SnCa<sub>5</sub>Te<sub>6</sub> in C2/m, (131)-oriented surface, SnCa5Te6 termination above SnCa5Te6, from the bulk band edges
functional: HSE06
surface electron affinity: 2.52 eV

K3P11 in Pbcn, at 300 K
functional: r²SCAN+rVV10
median phonon MFP for thermal transport: 18 nm
median heat-carrier speed: 1.6 km/s
median relaxation time of heat-carrying phonons: 10 ps

Cr<sub>3</sub>Ta<sub>2</sub>B<sub>4</sub> in P2<sub>1</sub>/c
functional: r²SCAN
bare conduction-electron plasma energy E<sub>p</sub>: 3.20 eV
minimum unscreened plasma energy over polarizations: 2.95 eV
solar absorptance of an opaque sample: 42 %
daylight transmittance of a 10 nm film: 24 %
spectral width of the hyperbolic regime: 0.00 eV
mean interband ε″ (800–2500 nm): 47

Zr2SeS2 in C2/c
functional: r²SCAN
intraband plasma frequency: 4.05 eV
r.m.s. Fermi speed: 5.35 ×10⁵ m/s
bulk resistivity × electron mean free path: 17.1 ×10⁻¹⁶ Ω m²
min. plasma freq.: 2.85 eV
max. plasma freq.: 4.92 eV
figure of merit ρλ along the optimal transport axis: 12.2 ×10⁻¹⁶ Ω m²

Al<sub>5</sub>ZnLu<sub>6</sub> in Cmmm
functional: r²SCAN
V/N: 21.3 Å^3/atom

BeTe in Pnnm
functional: r²SCAN+rVV10
formation energy from the elements: -0.38 eV/atom

LuMn2GaGe in I4mm
functional: r²SCAN
magnetic moment: 0.00 μ_B/atom

Ba2MgSi2O7 in C2/c, electrons
functional: r²SCAN + SOC
S (600 K, doping 1e+18 cm⁻³): -486 μV/K
S (600 K, doping 1e+19 cm⁻³): -290 μV/K
S (600 K, doping 1e+20 cm⁻³): -118 μV/K

ZnCuYCa in P4mm
functional: r²SCAN
magnitude of the Zn quadrupole coupling constant: 0.502 MHz
Zn NQR frequency ν<sub>NQR</sub> (highest line): 0.151 MHz

NaSr2AlP3 in C2/m, at 300 K
functional: r²SCAN
phonon frequency below which 50% of the heat is carried: 36 1/cm
phonon frequency below which 90% of the heat is carried: 182 1/cm

BaMg<sub>2</sub>Bi<sub>2</sub>(10-11) [P-3m1]/SrMg<sub>2</sub>Sb<sub>2</sub>(10-11) [P-3m1] interface
functional: r²SCAN+rVV10 with HSE06 band edges
CBO (BaMg<sub>2</sub>Bi<sub>2</sub> relative to SrMg<sub>2</sub>Sb<sub>2</sub>): 0.03 eV

wurtzite BAs
functional: MS-PBEl
calculated minimum direct band gap: 2.456 eV
experiment: BAs (F-43m): smallest direct gap 4.12 eV (298 K, ellipsometry)

PuPmRb<sub>2</sub>Te<sub>4</sub> in P2/m
functional: r²SCAN+rVV10
valence-band separation E<sub>v1</sub> − E<sub>v2</sub> within the VBM spin channel: 0.11 eV

In<sub>2</sub>STe<sub>2</sub> in I4<sub>1</sub>md
functional: HSE06
lattice parameter a: 7.888 Å
unit-cell parameter c: 13.26 Å
volumetric mass density: 4.160 g cm⁻³
⟨d<sub>NN</sub>⟩: 2.574 Å

La2Zn5Al3 in P-4m2
functional: r²SCAN+SOC
formation energy from the elements: -0.42 eV/atom

AgPd<sub>2</sub>Si<sub>4</sub> in R-3m
functional: r²SCAN
zz component of the Pd electric-field-gradient tensor in its principal axis system: 3.39 ×10²¹ V/m²
EFG asymmetry parameter η at the Pd site: 0.00
magnitude of the Pd quadrupole coupling constant: 54.2 MHz
Pd NQR frequency ν<sub>NQR</sub> (highest line): 16.2 MHz
zz component of the Ag electric-field-gradient tensor in its principal axis system: -9.16 ×10²¹ V/m²
EFG asymmetry parameter η at the Ag site: 0.00

LiBGeS4 in C2
functional: r²SCANh
calculated band gap E<sub>g</sub>: 2.22 eV

Al<sub>3</sub>AgCu<sub>4</sub>La<sub>2</sub> in P-4m2
functional: r²SCAN
zz component of the La electric-field-gradient tensor in its principal axis system: -6.36 ×10²¹ V/m²
EFG asymmetry parameter η at the La site: 0.55
magnitude of the La quadrupole coupling constant: 31.7 MHz
La NQR frequency ν<sub>NQR</sub> (highest line): 6.57 MHz
zz component of the Ag electric-field-gradient tensor in its principal axis system: 11.5 ×10²¹ V/m²
EFG asymmetry parameter η at the Ag site: 0.00

AgNi2TeO6 in P1, at 300 K
functional: r²SCAN+U
third-order anharmonic force in classically sampled thermal configurations as a percent of the harmonic force: 16
four-phonon scattering as a percentage of all scattering of heat-carrying phonons: 8
wave-like tunneling share of κ<sub>L</sub> in percent: 4

Cu<sub>2</sub>SiSeS<sub>2</sub> in Imm2, Al substituting for Si, in the growth that favours it most
functional: r²SCAN with HSE06 band edges
energy of formation for net charge 0 with the electron chemical potential at the VBM: 0.85 eV
energy of formation for net charge -1 with the electron chemical potential at the VBM: 0.91 eV

Zn<sub>5</sub>Se<sub>4</sub>S in R3m, antisite S on the Zn sublattice, site 3a at 0 0 0.6
functional: r²SCAN with HSE06 band edges
(+2/+1) double donor level above the valence band: 0.04 eV
(+2/+1) double donor level below the conduction band: 2.42 eV
(+1/0) donor level above the valence band: 0.43 eV
(+1/0) donor level below the conduction band: 2.03 eV
(0/-1) acceptor level above the valence band: 1.71 eV
(0/-1) acceptor level below the conduction band: 0.74 eV

hexagonal diamond Si, mobile electrons
functional: HSE06 + SOC
(S²σ/τ)_max at T = 300 K subject to abs(S) ≥ 100 μV/K: 17 ×10¹⁰ W/(m K² s)
(S²σ/τ)_max at T = 600 K subject to abs(S) ≥ 100 μV/K: 82 ×10¹⁰ W/(m K² s)

Ga<sub>2</sub>BaGeSe<sub>6</sub> in P1, temperature: 300
functional: PBEsol
c-axis lattice thermal conductivity at 300 K (BTE, PBEsol): 0.57 W/m-K
experiment: Ga2BaGeSe6 (R3): thermal conductivity 0.76 W/(m K) (along c, 298 K)

Zr5Cu2Al in I4/mmm
functional: HSE06
calculated band gap E<sub>g</sub>: 0.00 eV